Simulation summary

DFT-r2SCAN gives niobium(IV) oxide (I41/a, No. 88) an electronic permittivity of 10.9, an ionic permittivity of 17.1, a refractive index of 3.30, a birefringence of 0.027, a reflectance below the gap of 0.286 and an electronic polarisability of 6.44 Å³ per formula unit. Measurements on NbO2 (low-temperature tetragonal, I41/a) find an electronic permittivity of 7.4 (along c, 298 K, IR reflectance oscillator fit).
DFT-HSE06 gives Sr2YSbO6 (Fm-3m) an electronic permittivity of 3.54, a refractive index of 1.88, a birefringence of 0.000, a reflectance below the gap of 0.094 and an electronic polarisability of 15.7 Å³ per formula unit.
DFT-HSE06 gives GdYO3 (Pnma, No. 62) an electronic permittivity of 3.95, a refractive index of 1.99, a birefringence of 0.060, a reflectance below the gap of 0.109 and an electronic polarisability of 8.50 Å³ per formula unit.
DFT-HSE06 gives MgZnS2 (I-42d, No. 122) an electronic permittivity of 4.35, a refractive index of 2.09, a birefringence of 0.013, a reflectance below the gap of 0.124 and an electronic polarisability of 10.6 Å³ per formula unit.
DFT-HSE06 gives NbVO4 (P2/c, No. 13) an electronic permittivity of 5.46, a refractive index of 2.34, a birefringence of 0.122, a reflectance below the gap of 0.160 and an electronic polarisability of 9.36 Å³ per formula unit.
DFT-r2SCAN predicts that YAG (Y3Al5O12) (Ia-3d) has an electronic permittivity of 3.39. Measurements on Y3Al5O12 (Ia-3d) find an electronic permittivity of 3.5 (garnet).
DFT-HSE06 gives caesium bromate (R3m, No. 160) an electronic permittivity of 2.64, a refractive index of 1.62, a birefringence of 0.119, a reflectance below the gap of 0.057 and an electronic polarisability of 8.50 Å³ per formula unit. Experiment gives it a refractive index of 1.684 (powder, at 589 nm, in the basal plane, grain immersion in white light).
DFT-HSE06 gives Al2MoO6 (P42/mnm, No. 136) an electronic permittivity of 4.82, a refractive index of 2.20, a birefringence of 0.129, a reflectance below the gap of 0.140 and an electronic polarisability of 11.5 Å³ per formula unit.
DFT-HSE06 predicts that Cs2Al2O(AsO4)2 (P-1, No. 2) has an electronic permittivity of 2.47, a refractive index of 1.57, a birefringence of 0.021, a reflectance below the gap of 0.049 and an electronic polarisability of 20.9 Å³ per formula unit.
DFT-HSE06 gives BaSrO2 (R-3m, No. 166) an electronic permittivity of 3.55, a refractive index of 1.88, a birefringence of 0.001, a reflectance below the gap of 0.094 and an electronic polarisability of 8.41 Å³ per formula unit.
r²SCAN and r²SCAN+rVV10 predicts that YBiOSe2 (P4/nmm, No. 129) has an electronic permittivity of 14.8, an ionic permittivity of 79.8, a refractive index of 3.84, a birefringence of 1.535, a reflectance below the gap of 0.344 and an electronic polarisability of 22.9 Å³ per formula unit.
DFT-HSE06 gives Li2CdSiO4 (Pmn21) an electronic permittivity of 2.93, a refractive index of 1.71, a birefringence of 0.064, a reflectance below the gap of 0.069 and an electronic polarisability of 8.17 Å³ per formula unit.
r²SCAN and r²SCAN+rVV10 predicts that Cs2NaHoCl6 (Fm-3m) has an electronic permittivity of 2.71, an ionic permittivity of 4.48, a refractive index of 1.64, a birefringence of 0.000, a reflectance below the gap of 0.059 and an electronic polarisability of 25.8 Å³ per formula unit.
PBEsol+U gives BiFeO3 (R3m) an electronic permittivity of 7.54, an ionic permittivity of 25.2, a refractive index of 2.75, a birefringence of 0.159, a reflectance below the gap of 0.217 and an electronic polarisability of 10.5 Å³ per formula unit. Measurements on BiFeO3 (R3c) find a refractive index of 2.91 (at 1550 nm, 298 K, polycrystalline film, spectroscopic ellipsometry). Measurements on BiFeO3 (R3c) find a size of the birefringence of 0.34 (at 550 nm, optically negative, 297 K, retardation measured on an oblique cut).
DFT-HSE06 gives 2H-molybdenum(IV) selenide an electronic permittivity of 12.6, a refractive index of 3.54, a birefringence of 1.415, a reflectance below the gap of 0.313 and an electronic polarisability of 11.7 Å³ per formula unit. Measurements on it find an electronic permittivity of 17.1 (2H, in the basal plane, infrared reflectivity), a refractive index of 4.22 and a size of the birefringence of 1.44 (layered, uniaxial, at 1550 nm, optically negative, spectroscopic ellipsometry).
DFT-HSE06 gives Sr4BiO6 (R-3c, No. 167) an electronic permittivity of 4.05, a refractive index of 2.01, a birefringence of 0.048, a reflectance below the gap of 0.113 and an electronic polarisability of 21.8 Å³ per formula unit.
DFT-r2SCAN gives Na2Cd3(P2O7)2 (P-1) an electronic permittivity of 2.83, an ionic permittivity of 5.00, a refractive index of 1.68, a birefringence of 0.034, a reflectance below the gap of 0.065 and an electronic polarisability of 25.5 Å³ per formula unit.
DFT-HSE06 gives Zn2NiSeO6 (C2/c, No. 15) an electronic permittivity of 3.99, a refractive index of 2.00, a birefringence of 0.083, a reflectance below the gap of 0.111 and an electronic polarisability of 12.5 Å³ per formula unit.
DFT-HSE06 gives ZnGa2Te2S2 (P1) an electronic permittivity of 6.99, a refractive index of 2.64, a birefringence of 0.161, a reflectance below the gap of 0.203 and an electronic polarisability of 28.1 Å³ per formula unit.
DFT-HSE06 gives MnGe2Te2F2 (P-4m2, No. 115) an electronic permittivity of 10.1, a refractive index of 3.18, a birefringence of 0.634, a reflectance below the gap of 0.272 and an electronic polarisability of 26.2 Å³ per formula unit.
DFT-HSE06 gives Sc4V2O9 (P-3c1, No. 165) an electronic permittivity of 4.42, a refractive index of 2.10, a birefringence of 0.072, a reflectance below the gap of 0.126 and an electronic polarisability of 21.3 Å³ per formula unit.
DFT-HSE06 gives rubidium tetrafluoroaluminate (P4/mbm, No. 127) an electronic permittivity of 1.99, a refractive index of 1.41, a birefringence of 0.012, a reflectance below the gap of 0.029 and an electronic polarisability of 4.88 Å³ per formula unit.
r²SCAN0 gives Y7ScO12 (C2/c, No. 15) an electronic permittivity of 3.46, a lowest optical vibration at Γ of 115 cm⁻¹ and a highest vibration at Γ, with the longitudinal shift of 652 cm⁻¹.
DFT-r2SCAN predicts that platinum dinitride (Pa-3, No. 205) has an electronic permittivity of 17.8, an ionic permittivity of 1.45, a refractive index of 4.21, a birefringence of 0.000, a reflectance below the gap of 0.380 and an electronic polarisability of 5.67 Å³ per formula unit.